Calculated properties

Calculations on KCu2F7 in I4/mmm with r2SCAN yield a V/N of 11.5 Å³ per atom.

Calculations on MgAgAs-type NiLuSb with LDA yield a V/N of 19.0 Å³ per atom. As measured, it has a volume of 20.04 Å³/atom (diffraction).

Calculations on ZrTe₂Br₅ in No. 12 with r2SCAN+D4 yield a V/N of 35.0 Å³ per atom.

With PET-OMAD-S (machine-learned potential), we obtain for TlSe-type InTlSe₂ a V/N of 27.1 Å³ per atom. In the lab, it shows a volume of 27.90 Å³/atom (diffraction).

Calculations on Nb₆Ba₃Si₄O₂₆ in No. 189 with r2SCAN yield a V/N of 14.0 Å³ per atom. Experimentally, it has a volume of 14.04 Å³/atom (diffraction).

Calculations on BiLaO₂Se in No. 38 (non-spin-polarized) with r2SCAN yield a V/N of 20.1 Å³ per atom.

Calculations on PuB6 in Pm-3m with PBE yield a V/N of 9.9 Å³ per atom. When PuB6 (Pm-3m) is measured, the volume is 10.14 Å³/atom (diffraction).

With r2SCAN, we obtain for TaAs in No. 187 a V/N of 17.4 Å³ per atom.

With r2SCAN+rVV10, we obtain for CaGeO₄H₂ in No. 9 a V/N of 10.3 Å³ per atom.

Calculations on ordered Mg₀.₅Zn₀.₅O in No. 115 ((100)-plane biaxial strain: -1.6%) with PBEsol yield a V/N of 11.6 Å³ per atom.

With PBE+D3(BJ), we obtain for Na2ClF in P4/mmm a V/N of 17.7 Å³ per atom.

Calculations on MoO2F2 in Cc with r2SCAN yield a V/N of 15.3 Å³ per atom.

With PBE, we obtain for ZrHfN2 in P-6m2 a V/N of 11.9 Å³ per atom.

Calculations on Sc6Rh30Ge19 in P-6 with r2SCAN yield a V/N of 15.3 Å³ per atom.

Calculations on KCs₂AsI₆ in No. 225 with r2SCAN yield a V/N of 47.5 Å³ per atom.

Calculations on body-centered tetragonal In ((110)-plane biaxial strain: +0.5%) with PBEsol yield a V/N of 25.7 Å³ per atom. When unstrained In (I4/mmm) is measured, the volume is 26.14 Å³/atom (diffraction).

Calculations on VO in Pm-3m with PBE yield a V/N of 10.0 Å³ per atom. Experiment gives VO (Fm-3m) a volume of 8.57 Å³/atom (diffraction).

Calculations on KNi2Te2 in I4/mmm with r2SCAN yield a V/N of 24.0 Å³ per atom.

With PBEsol, we obtain for MoP in P-6m2 (+3% biaxial strain in the (10-10) plane) a V/N of 14.6 Å³ per atom. When unstrained MoP (P-6m2) is measured, the volume is 14.35 Å³/atom (diffraction).

With PBE, we obtain for VNa₄O₄Cl in No. 2 a V/N of 15.8 Å³ per atom.

With r2SCAN+rVV10, we obtain for Cd₂CaBr₆ in No. 162 a V/N of 29.9 Å³ per atom.

Calculations on BiCoTi in No. 216 with PET-OMat-S+D3(BJ) (machine-learned potential) yield a V/N of 17.6 Å³ per atom.

With HSEsol, we obtain for Cs4RbBr5 in P4/mmm a V/N of 37.5 Å³ per atom.

With PBEsol, we obtain for cubic Laves phase NaAu₂ a V/N of 19.8 Å³ per atom. Measurements on NaAu2 (Fd-3m) find a volume of 20.16 Å³/atom (diffraction).